Q: What does PBEsol give for In3AlSbP2As in Ima2 (remark: doubtful: the gap is so narrow that the bands may be crossed or inverted)?
A: The calculated band-gap energy is 0.04 eV.

Task: estimate the r2SCAN result for MgZn3S4 in P-43m.
Answer: calculated band-gap energy 2.94 eV
In the lab, Zn0.75Mg0.25S (alloy, P63mc) shows a band gap of 3.95 eV (film, 300 K, optical transmission).

Q: What does HSE06 give for Mg2SnS4 in Pnma?
A: The calculated band-gap energy is 3.25 eV.
Experiment gives Mg2SnS4 (Pnma) a band gap of 2.05 eV (orthorhombic, approximate).

Task: estimate the HSE12+SOC result for ZrTa3Pt2Ge4 in Cm (+0.5% uniaxial strain along [001]).
Answer: calculated band-gap energy 0.00 eV

Task: estimate the r2SCAN result for BaLa2O2 in I4/mmm.
Answer: calculated band-gap energy 0.00 eV

Q: What does r²SCAN+U give for MgVP2O7 in P-1?
A: The calculated band-gap energy is 2.59 eV.

Q: What does MGGAC give for La4Pb2O in I4/mmm (-2.4% axial strain in the [100] direction)?
A: The calculated band-gap energy is 0.00 eV.

Q: What does r²SCAN+rVV10 give for NaPS2 in Cc?
A: The calculated band-gap energy is 1.82 eV.

Q: What does HSE06 give for Cs4InCl5 in I4?
A: The calculated band-gap energy is 4.38 eV.

Task: estimate the HSE06 result for Bi4Mn3ScO12 in C2.
Answer: calculated band-gap energy 2.22 eV

Q: What does HSE06+D3 give for luzonite-type In3GaAs4 in P-43m?
A: The calculated band-gap energy is 0.76 eV.
As measured, In3GaAs4 (alloy, F-43m) has a band gap of 0.57 eV (13 K, photoluminescence).

Task: estimate the r²SCAN+rVV10 result for Ba2Sn4Te5S in P-3m1.
Answer: calculated band-gap energy 0.58 eV

Task: estimate the DD-RSH-CAM result for C9H6CrO3 in P21/m (at 3 gigapascals).
Answer: calculated band-gap energy 5.73 eV

Task: estimate the HISS result for a thin film exposing the (100) face of BaMgAsF (approximately 11 Å thick, indexed in the unit cell of the ordered structure).
Answer: calculated band-gap energy 2.05 eV

Task: estimate the HSE06 result for Ba3ZnIrO6 in C2/c.
Answer: calculated band-gap energy 1.35 eV

Task: estimate the HSE06 result for In4GeS4 in Pa-3.
Answer: calculated band-gap energy 2.02 eV